DFT results

We ran r2SCAN meta-GGA on YbBO3 (ytterbium borate) [R-3c] and found that its volume is 11 Å³/atom. When YbBO3 (P63/mcm) is measured, the volume is 10.53 Å³/atom (diffraction). We ran r2SCAN meta-GGA on Ac2N2Se [C2/c] and found that its volume is 22 Å³/atom.